Simulation summary

Ca2Sc2Si2O (I4/mmm) by r²SCAN (remark: without LO-TO splitting) -> highest phonon wavenumber at q = 0 (without LO–TO splitting) 450 cm-1
Cd1 Cu2 Ge1 Se3 Te1 (#8), under uniaxial strain of +1% in the [010] direction by PBEsol (remark: without LO-TO splitting) -> highest phonon wavenumber at q = 0 (without LO–TO splitting) 250 cm-1
B4 C1 Cl6 O1 (#160), at 0.5 GPa by r²SCAN+D3(BJ) (remark: without LO-TO splitting) -> highest phonon wavenumber at q = 0 (without LO–TO splitting) 2199 cm-1
Hf2 Rh1 Zr1 (#123) by optB88-vdW (remark: without LO-TO splitting) -> highest phonon wavenumber at q = 0 (without LO–TO splitting) 184 cm-1
cesium silver antimony chloride double perovskite (#225) by PBEsol (remark: without LO-TO splitting) -> highest phonon wavenumber at q = 0 (without LO–TO splitting) 269 cm-1 [measured: highest zone-centre phonon 288 cm⁻¹ (powder, Raman)]
Ag1 Al1 Au1 Y1 (#216) by PET-OMat-S (machine-learned potential) (remark: without LO-TO splitting) -> highest phonon wavenumber at q = 0 (without LO–TO splitting) 189 cm-1
Bi1 Fe1 O6 Pt1 (#163) by r²SCAN+U (remark: without LO-TO splitting) -> highest phonon wavenumber at q = 0 (without LO–TO splitting) 599 cm-1
Pt2 Ta1 (#71), at 3 GPa by PBEsol (remark: without LO-TO splitting) -> highest phonon wavenumber at q = 0 (without LO–TO splitting) 177 cm-1
Ag1 Pt4 U1 (#216) by PBEsol (remark: without LO-TO splitting) -> highest phonon wavenumber at q = 0 (without LO–TO splitting) 277 cm-1
Ca1 Cu1 O7 P2 (#14) by r²SCAN (remark: without LO-TO splitting) -> highest phonon wavenumber at q = 0 (without LO–TO splitting) 1200 cm-1
LiAgO (F-43m) by SOGGA (remark: without LO-TO splitting) -> highest phonon wavenumber at q = 0 (without LO–TO splitting) 268 cm-1
GaAl3P2Sb2 (R3m), +1.2% shear strain between [11-20] and [1-100] by r²SCAN (remark: without LO-TO splitting) -> highest phonon wavenumber at q = 0 (without LO–TO splitting) 435 cm-1
Mn(OH)Cl (Pnma) by r²SCAN+U+rVV10 (remark: without LO-TO splitting) -> highest phonon wavenumber at q = 0 (without LO–TO splitting) 3740 cm-1
ZrP2O6F2 (P-3m1), +2% biaxial strain in the (0001) plane by SevenNet-0+D3(BJ) (machine-learned potential) (remark: without LO-TO splitting) -> highest phonon wavenumber at q = 0 (without LO–TO splitting) 1065 cm-1
Al2 Ca2 Se5 (#164), +1.5% (0001) biaxial strain, out-of-plane dimension fixed by r²SCAN+D3(BJ) (remark: without LO-TO splitting) -> highest phonon wavenumber at q = 0 (without LO–TO splitting) 467 cm-1
TiVPd2Si4 (P4/mmm) by PBEsol (remark: without LO-TO splitting) -> highest phonon wavenumber at q = 0 (without LO–TO splitting) 352 cm-1
Cd5 S1 Se5 Zn1 (#146), (0001) plane strained biaxially by +1% by Stillinger-Weber (force field) (remark: without LO-TO splitting) -> highest phonon wavenumber at q = 0 (without LO–TO splitting) 351 cm-1
hcp silver, +2% (11-20) biaxial strain, out-of-plane dimension fixed by EAM (force field) (remark: without LO-TO splitting) -> highest phonon wavenumber at q = 0 (without LO–TO splitting) 148 cm-1
O6 Pt1 Sr2 Zr1 (#225) by r²SCAN (remark: has imaginary modes; without LO-TO splitting) -> highest phonon wavenumber at q = 0 (without LO–TO splitting) 847 cm-1
Ag2 Al1 Ga1 Se4 (#82) by r²SCAN (remark: without LO-TO splitting) -> highest phonon wavenumber at q = 0 (without LO–TO splitting) 348 cm-1
Ag1 Au1 In1 Ni1 (#216) by MACE-MPA-0 (machine-learned potential) (remark: without LO-TO splitting) -> highest phonon wavenumber at q = 0 (without LO–TO splitting) 153 cm-1
Hf1 O4 Sn1 (#14) by r²SCAN (remark: without LO-TO splitting) -> highest phonon wavenumber at q = 0 (without LO–TO splitting) 788 cm-1
TaAg2Al3 (P4mm) by SOGGA11 (remark: without LO-TO splitting) -> highest phonon wavenumber at q = 0 (without LO–TO splitting) 270 cm-1
H1 N1 Zr1 (#216) by PBEsol (remark: without LO-TO splitting) -> highest phonon wavenumber at q = 0 (without LO–TO splitting) 1139 cm-1
ε-vanadyl phosphate (#9) by r²SCAN (remark: without LO-TO splitting) -> highest phonon wavenumber at q = 0 (without LO–TO splitting) 1160 cm-1
bixbyite gallium oxide by HSE06 (remark: without LO-TO splitting) -> highest phonon wavenumber at q = 0 (without LO–TO splitting) 729 cm-1 [measured: Ga2O3 (monoclinic beta, C2/m): highest zone-centre phonon 766.9 cm⁻¹ (single crystal, 293 K, polarized micro-Raman)]
Be2 S1 Se1 (#115), at 2 GPa by PBEsol (remark: without LO-TO splitting) -> highest phonon wavenumber at q = 0 (without LO–TO splitting) 647 cm-1
F3 In1 Sn1 (#8) by r²SCAN+rVV10 (remark: without LO-TO splitting) -> highest phonon wavenumber at q = 0 (without LO–TO splitting) 400 cm-1
gamma-indium(III) selenide by r²SCAN+rVV10 (remark: without LO-TO splitting) -> highest phonon wavenumber at q = 0 (without LO–TO splitting) 229 cm-1 [measured: In2Se3 (3-layer polytype, R3m): highest zone-centre phonon 247.5 cm⁻¹ (powder, Raman)]
Cu3 Ir2 Mo3 (#38) by PET-MAD-S 1.6 (machine-learned potential) (remark: without LO-TO splitting) -> highest phonon wavenumber at q = 0 (without LO–TO splitting) 228 cm-1
Ca2 Mn1 N3 (#15) by r²SCAN (remark: without LO-TO splitting) -> highest phonon wavenumber at q = 0 (without LO–TO splitting) 936 cm-1
Pt2 S2 Se1 Te1 Tl4 (#8), in the Cs4Pt2S2TeSe lattice by r²SCAN (remark: without LO-TO splitting) -> highest phonon wavenumber at q = 0 (without LO–TO splitting) 286 cm-1